First-principles data

Crystal & Space group & System & expt. & Functional & Calculated E_g (direct) [eV] \\
\hline
MgZn2O3 & I-4m2 & +1.5% uniaxial strain along [001] & MgZn2O3 (alloy, P63mc): band gap = 3.99 eV (film, optical transmission) & GLLB-SC & 3.434 \\
TaVO5 & I4mm & - & - & PBE & 0.155 \\
BiSbTe3 & - & sheet, two layers, turned 180°, Te over Bi & - & LDA & 0.525 \\
T2-MgAl2C2 & - & -1.6% biaxial strain in the (11-20) plane & - & PBEsol & 2.800 \\
(110) gallium(III) antimonide surface & - & 17.6 Å film & bulk GaSb (F-43m): band gap = 0.8 eV (80 K, optical absorption edge) & rev-vdW-DF2 & 0.328 \\
GaAlN2 & P3m1 & - & - & GW (G0W0@PBE) & 4.306 \\
InGa2N3 & P3m1 & - & - & PBEsol & 0.430 \\
(11-20) ScZnInO4 surface & R3m & 3.4 Å film & - & PBE & 2.499 \\
zinc-blende boron monophosphide & - & - & BP (F-43m): smallest direct gap = 4.25 eV (film, photo- and electroreflectance) & HSE06 & 4.357 \\
antifluorite dipotassium telluride & - & +2% biaxial strain in the (001) plane & - & HSE06 & 2.866 \\
2H-SiC & P63mc & +0.8% biaxial strain in the (11-20) plane & unstrained SiC (cubic, F-43m): smallest direct gap = 6.0 eV (300 K) & PBE+D4 & 3.971 \\
K2SeBr6 & Fm-3m & at 2 GPa & - & r2SCAN & 2.143 \\
PtPdS4 & P2/m & sheet, 2 layers & - & PBE+D3(BJ) & 0.654 \\
GaSe & - & sheet, two layers, parallel, Se over Se & - & HSE06 & 2.722 \\
β-cristobalite silicon(IV) oxide & I-42d & at 8 GPa & SiO2 (P42/mnm) at ambient pressure: optical gap = 8.75 eV (single crystal, 290 K, optical absorption threshold) & PBEsol & 6.580 \\
arsenic & Cmce & isolated sheet, 2 layers & bulk As (orthorhombic, Cmce): band gap = 0.3 eV (approximate, electrical gap, conductivity vs temperature) & r2SCAN+D4 & 0.613 \\